DFT results

compound & space group & case & lab value & functional & remark & result \\
\hline
Al2SeS & - & two-dimensional crystal, both in-plane lattice constants changed by +1% & - & MACE-MPA-0 (machine-learned potential) & - & min. optical phonon freq. at Γ (imag. as negative) 71.03 1/cm \\
fluorite-type lanthanum dihydride & - & -0.5% isotropic strain within the (001) plane & - & DFT-PBE & - & min. optical phonon freq. at Γ (imag. as negative) 805.2 1/cm \\
NbTiN2 & P-6m2 & - & - & MACE-MPA-0 (machine-learned potential) & - & min. optical phonon freq. at Γ (imag. as negative) 216.1 1/cm \\
B1 lead monoselenide & - & +1.5% uniaxial deformation along [001] & unstrained PbSe (Fm-3m): thermal conductivity 0.017 W/(cm K) (298 K, lattice part) & DFT-PBEsol & - & min. optical phonon freq. at Γ (imag. as negative) 28.61 1/cm; average κL at 300 K 1.477 W/(m·K); phonon thermal conductivity κph in the plane normal to c at 300 K 1.486 W/(m·K); c-axis phonon thermal conductivity κph at T = 300 K 1.459 W/(m·K); average lattice thermal conductivity of the isotopically pure crystal at 300 K 1.483 W/(m·K) \\
CaMgGe2O6 & R-3 & - & - & DFT-PBEsol & - & min. optical phonon freq. at Γ (imag. as negative) 152.0 1/cm; mean electronic dielectric constant ε∞ 3.267; mean linear thermal expansivity at 300 K 7.729 ppm/°C; linear thermal expansion coefficient perpendicular to the c axis at 300 K 7.260 ppm/°C; c-axis coefficient of thermal expansion (CTE) at 300 K 8.668 ppm/°C; Gruneisen gamma at 300 K 1.010 \\
hexagonal lanthanum sesquioxide & - & - & - & DFT-PBEsol & - & min. optical phonon freq. at Γ (imag. as negative) 104.0 1/cm; average κL at 300 K 4.052 W/(m·K); phonon thermal conductivity κph in the plane normal to c at 300 K 4.100 W/(m·K); c-axis phonon thermal conductivity κph at T = 300 K 3.955 W/(m·K); average lattice thermal conductivity of the isotopically pure crystal at 300 K 4.053 W/(m·K) \\
IrPtNiAl3 & P4mm & - & - & DFT-PBEsol & - & min. optical phonon freq. at Γ (imag. as negative) 73.92 1/cm; phonon-limited basal-plane resistivity at 300 K 13.71 uOhm cm; phonon-limited resistivity along the c axis at 300 K 14.53 uOhm cm; dimensionless electron–phonon coupling λel-ph 0.514; 300 K electron mean free path 16.02 nm \\
ZrVGe2 & P4/mmm & - & - & DFT-PBEsol & - & min. optical phonon freq. at Γ (imag. as negative) 76.73 1/cm \\
orthorhombic iron diselenide & - & -1% uniaxial deformation along [001] & unstrained FeSe2 (Pnnm): thermal conductivity 7.96 W/(m K) (polycrystal, 99.7% dense, 300 K, less the electrons' part, laser flash) & DFT-PBEsol & - & min. optical phonon freq. at Γ (imag. as negative) 148.8 1/cm; average κL at 300 K 31.04 W/(m·K); average lattice thermal conductivity of the isotopically pure crystal at 300 K 36.92 W/(m·K) \\
hcp hafnium metal & P6_3/mmc & at 1.5 GPa & - & DFT-PBE & - & min. optical phonon freq. at Γ (imag. as negative) 82.09 1/cm \\
rutile titanium(IV) oxide & - & -3% biaxial strain in (001), no Poisson relaxation & - & Buckingham (force field) & - & min. optical phonon freq. at Γ (imag. as negative) 25.28 1/cm \\
D022 titanium trialuminide & - & +1.6% [001] uniaxial strain, lateral dimensions fixed & - & DFT-r2SCAN & - & min. optical phonon freq. at Γ (imag. as negative) 198.2 1/cm \\
ringwoodite (dimagnesium silicate) & - & +0.8% uniaxial deformation along [001] & unstrained Mg2SiO4 (forsterite, Pnma): thermal conductivity 3 W/(m K) (ceramic, approximate typical value), thermal conductivity 3 W/(m K) (ceramic, 298 K), thermal conductivity 5.573 W/(m K) & DFT-PBEsol & - & min. optical phonon freq. at Γ (imag. as negative) 198.0 1/cm; average κL at 300 K 30.04 W/(m·K); phonon thermal conductivity κph in the plane normal to c at 300 K 30.45 W/(m·K); c-axis phonon thermal conductivity κph at T = 300 K 29.22 W/(m·K); average lattice thermal conductivity of the isotopically pure crystal at 300 K 30.90 W/(m·K) \\
zinc monoselenide & - & -2% isotropic strain within the (111) plane & - & PET-OMat-S+D3(BJ) (machine-learned potential) & - & min. optical phonon freq. at Γ (imag. as negative) 218.1 1/cm \\
2H delafossite silver aluminium oxide & - & at 2 GPa & - & DFT-PBEsol & - & min. optical phonon freq. at Γ (imag. as negative) 46.81 1/cm; average κL at 300 K 46.18 W/(m·K); phonon thermal conductivity κph in the plane normal to c at 300 K 50.08 W/(m·K); c-axis phonon thermal conductivity κph at T = 300 K 38.39 W/(m·K); average lattice thermal conductivity of the isotopically pure crystal at 300 K 46.77 W/(m·K) \\
TaVSi & P3m1 & - & - & DFT-PBEsol & - & min. optical phonon freq. at Γ (imag. as negative) 143.5 1/cm \\
3R-copper indium oxide & - & at 9 GPa & - & DFT-PBEsol & - & min. optical phonon freq. at Γ (imag. as negative) 122.8 1/cm; average κL at 300 K 21.00 W/(m·K); phonon thermal conductivity κph in the plane normal to c at 300 K 21.95 W/(m·K); c-axis phonon thermal conductivity κph at T = 300 K 19.10 W/(m·K); average lattice thermal conductivity of the isotopically pure crystal at 300 K 21.20 W/(m·K) \\
YScInN3 & I4mm & - & - & PET-MAD-S 1.6 (machine-learned potential) & - & min. optical phonon freq. at Γ (imag. as negative) 121.0 1/cm \\
wurtzite cadmium monosulfide & P6_3mc & - & thermal conductivity 15.9 W/(m K) (hexagonal, single crystal, 298 K), thermal conductivity 14 W/(m K) (greenockite, in the basal plane), thermal conductivity 20 W/(m K) (along c, 300 K) & DFT-PBEsol & - & min. optical phonon freq. at Γ (imag. as negative) 44.09 1/cm; average κL at 300 K 13.88 W/(m·K); phonon thermal conductivity κph in the plane normal to c at 300 K 13.68 W/(m·K); c-axis phonon thermal conductivity κph at T = 300 K 14.27 W/(m·K); average lattice thermal conductivity of the isotopically pure crystal at 300 K 14.60 W/(m·K) \\
LaMnAl2 & P4/mmm & - & - & MACE-MPA-0 (machine-learned potential) & - & min. optical phonon freq. at Γ (imag. as negative) 100.3 1/cm \\
TiNb2Ru3 & P4/mmm & - & - & MACE-MPA-0 (machine-learned potential) & - & min. optical phonon freq. at Γ (imag. as negative) 58.08 1/cm \\
CuAu-ordered Ga2SbAs & P-4m2 & +1% biaxial strain in the (001) plane, other dimensions held & - & DFT-PBE & - & min. optical phonon freq. at Γ (imag. as negative) 62.75 1/cm \\
ZrSiC2 & P3m1 & - & - & PET-OMat-S (machine-learned potential) & - & min. optical phonon freq. at Γ (imag. as negative) 163.9 1/cm \\
HfGeO4 & P-421m & +2.4% biaxial strain in the (001) plane, other dimensions held & - & DFT-PBEsol & - & min. optical phonon freq. at Γ (imag. as negative) 100.9 1/cm; mean electronic dielectric constant ε∞ 4.815; isotropically averaged refractive index n(λ → ∞) 2.194; extraordinary minus ordinary refractive index 0.125 \\
D022 tantalum trialuminide & I4/mmm & -3.6% isotropic strain within the (110) plane & - & DFT-PBEsol & - & min. optical phonon freq. at Γ (imag. as negative) 179.7 1/cm \\
InB3P4 & I-42m & - & - & GFN1-xTB (tight binding) & - & min. optical phonon freq. at Γ (imag. as negative) 108.0 1/cm \\
sodium azide & R-3m & at 1.5 GPa & - & DFT-PBEsol & - & min. optical phonon freq. at Γ (imag. as negative) 133.8 1/cm \\
Ti2Cd & I4/mmm & - & - & MACE-MPA-0 (machine-learned potential) & - & min. optical phonon freq. at Γ (imag. as negative) 106.2 1/cm \\
LiHgN & F-43m & - & - & DFT-PBEsol & doubtful & min. optical phonon freq. at Γ (imag. as negative) 112.5 1/cm \\
Ba2SrSn3O9 & Cmmm & - & - & MACE-MPA-0 (machine-learned potential) & - & min. optical phonon freq. at Γ (imag. as negative) 45.62 1/cm \\
β-elemental tin & I4_1/amd & +1.6% isotropic strain within the (001) plane & - & GFN1-xTB (tight binding) & - & min. optical phonon freq. at Γ (imag. as negative) -54.20 1/cm \\
CaAl2C2 & P-3m1 & - & - & SevenNet-l3i5 (machine-learned potential) & - & min. optical phonon freq. at Γ (imag. as negative) 196.8 1/cm \\